HISS gives Ga3BN2P2 (Pm, #6) (keeping the Ga3BN2As2 lattice) a calculated E_gap of 0.0 eV.
r²SCAN+rVV10 with HSE06 band edges gives the point defect V_Bi in BiO4I (Pca2_1, #29) (atomic chemical potentials pinned by the products of host decomposition) a defect formation energy of the +2 charge state for E_F at the valence band edge of 1.92 eV, a defect formation energy of the +1 charge state for E_F at the valence band edge of 2.48 eV, a defect formation energy of the 0 charge state for E_F at the valence band edge of 4.05 eV, a defect formation energy of the -1 charge state for E_F at the valence band edge of 5.55 eV and a defect formation energy of the -3 charge state for E_F at the valence band edge of 7.32 eV.
r²SCAN+rVV10 gives AcCaPTe (R3m, #160) a d_NN(Ac–P) of 3.03 Å, a d_NN(Ca–P) of 3.04 Å and a d_NN(Ca–Te) of 3.20 Å.
HSE06 with spin–orbit coupling gives holes in CaAl12Si4O27 (P-3) (remark: The holes are so heavy that they may hop rather than move in bands, which the calculation assumes) a peak τ-scaled power factor σS²/τ at 300 K of 10 ×10¹⁰ W/(m K² s), a peak τ-scaled power factor σS²/τ at 600 K of 12 ×10¹⁰ W/(m K² s) and a peak τ-scaled power factor σS²/τ at 900 K of 13 ×10¹⁰ W/(m K² s).
DFT-r2SCAN gives MoP2 (C2/m, #12) (keeping the NbP2 lattice) a mean NN distance of 2.463 Å and an average Mo-site bond length (8 nearest neighbors) of 2.593 Å.
BEEF-vdW predicts that CaCoOS (Cmc21) has a maximum local spin moment of 2.156 Bohr magnetons. Experimentally, CaCoOS (P63mc) has an ordered moment of 2.72 μB (for Co, 8 K, neutron powder diffraction).
DFT-r2SCAN gives NdB2C2 (P4/mbm, #127) a shear modulus of elasticity of 129 GPa, an E of 311 GPa, a Poisson ratio of 0.21, a density ρ of 5.68 g cm⁻³, a hydrostatic bulk modulus of 160 GPa and an A^U of 0.71.
DFT-r2SCAN predicts that VLaB4 (P6/mmm, #191) has a 5d orbital population per La atom (occupied states) of 2.2, a La 5d-band center vs. E_F (occupied states) of -2.98 eV, a 4f orbital population per La atom (occupied states) of 0.3, a La 4f-band center vs. E_F (occupied states) of -1.66 eV, a 3d orbital population per V atom (occupied states) of 3.8 and a V 3d-band center vs. E_F (occupied states) of -3.04 eV.
DFT-r2SCAN predicts that AuCuPtPd (P4mm, #99) has an unscreened Drude plasma frequency ħω_p of 6.10 eV, a lowest principal unscreened plasma frequency of 5.37 eV, a lowest plasmon energy ħω_pl of 23.82 eV, a plasmonic quality factor −ε_1/ε_2 at 633 nm of 0.62, a solar absorptance at zero transmittance of 30 % and a light transmittance τ_v of a 10 nm layer of 26 %.
PBEsol+DMFT gives Ni3Pt3Ge2Si (P-62m, #189) a largest long-lived d-shell local moment in the paramagnetic state of 0.020 Bohr magnetons, a maximum instantaneous local moment of a d shell of 0.961 Bohr magnetons and a quasiparticle mass enhancement of 1.110.
PET-OMat-S+D3(BJ) (machine-learned potential) predicts that ordered BiTeI0.75Cl0.25 (Cm, #8) has a lowest zone-center optical phonon frequency (negative if imaginary) of 17.79 cm^-1.
HSE12s predicts that IrYSi3 (I4mm, #107) has a N(E) within ~0.2 eV of E_F of 0.225 states/eV per atom.
r²SCAN+rVV10 predicts that TcCl2F2 (Immm, #71) has an E_above_hull of 63 meV/atom, an atomisation energy per atom of 3.86 eV atom⁻¹ and a density ρ of 3.97 g cm⁻³.
HSE06 with spin–orbit coupling gives RhSi (P2_1/c, #14) a lowest principal conductivity over scattering time at 300 K without doping of 19 ×10¹⁸ per Ω m s, a lowest principal conductivity over scattering time at 600 K without doping of 21 ×10¹⁸ per Ω m s and a lowest principal conductivity over scattering time at 900 K without doping of 26 ×10¹⁸ per Ω m s.
DFT-HSE06 predicts that Ni2USi2 (P4/nmm, #129) has a N(E) within ~0.2 eV of E_F of 0.325 states/eV per atom, a spin polarization near the Fermi level of 2.15 % and a maximum local spin moment of 1.937 Bohr magnetons.
r²SCAN+U+rVV10 gives In5MnBr8 (R3m, #160) an E_above_hull of 131 meV/atom and a density ρ of 4.31 g cm⁻³.
r²SCAN+U gives InNiBi2O6 (Pc, #7) a d_NN(Ni–O) of 2.06 Å, a d_NN(In–O) of 2.16 Å and a d_NN(Bi–O) of 2.17 Å.
DFT-r2SCAN predicts that Pt5CoV4 (Pmmm, #47) has a partial DOS of V 3d states at E_F per eV and V atom of 1.09, a partial DOS of Co 3d states at E_F per eV and Co atom of 0.68 and a partial DOS of Pt 5d states at E_F per eV and Pt atom of 0.23.
SevenNet-l3i5 (machine-learned potential) gives SrCa2Sb2 (P-3m1) a lowest zone-center optical phonon frequency (negative if imaginary) of 62.88 cm^-1.
r²SCAN shifted to the HSE06 gap gives OsCd2Na3O6 (C2/m, #12) a RI (λ = 589 nm, ⊥ ab plane) of 2.03, a real part of the refractive index at 589 nm with the electric field 25° off the b axis of 2.30 and a RI at 589 nm (vibration direction 25° from a) of 2.48.
DFT-r2SCAN predicts that Ir6SrSiSb3 (P-6m2, #187) has a Sr-site V_zz of -1.79 ×10²¹ V/m², an EFG asymmetry parameter η at the Sr site of 0.00, a Sr quadrupolar coupling constant C_Q (absolute value) of 13.2 MHz, a highest zero-field quadrupole resonance frequency of the Sr nuclei of 2.20 MHz, a Si-site V_zz of 0.63 ×10²¹ V/m² and an EFG asymmetry parameter η at the Si site of 0.00.
r²SCAN+U gives Ni5Na4O10 (P-1, #2) (remark: the magnetic order is undecided) a maximum local magnetic moment of 1.66 Bohr magnetons, a spontaneous magnetization of 0.00 T and an energy change from FM to the most stable non-FM ordering of -4 meV per magnetic atom.
DFT-PBEsol gives ScHfMn4 (P4/mmm) (on the lattice of ScTiMn4) a mean NN distance of 2.444 Å and an average Hf-site bond length (14 nearest neighbors) of 2.805 Å.
r²SCAN+rVV10 gives a Pnma BaI2 (001)/P6_3/mmc MoSe2 (0001) stack a work of separation W_sep of 0.248 J m-2, a minimum interfacial distance of 3.47 Å and a dipole potential step across the interface of 0.285 eV.